Computed values

We ran r2SCAN+rVV10 with HSE06 band edges on Pm-3m ScAl3(100) on Fm-3m MgO(100) (remark: this method failed a lab check: a barrier's change between two metals on one substrate) and found that its electron barrier is 1.56 eV and its hole barrier is 5.13 eV.
We ran PBEsol on Ir3Ni2 in C2/m, No. 12 and found that its elastic Debye temperature is 428.7 K.
When HfSb2 in P4/nmm, No. 129 is calculated with r2SCAN+rVV10+SOC, the volume is 24 Å³/atom. As measured, HfSb2 (Pnnm) has a volume of 24.00 Å³/atom (diffraction).
When Cd2Hg3STe4 in Cm is calculated with PET-MAD-S 1.6+D3(BJ) (machine-learned potential), the lowest optical phonon at the zone centre (negative if imaginary) is 16.37 cm⁻¹.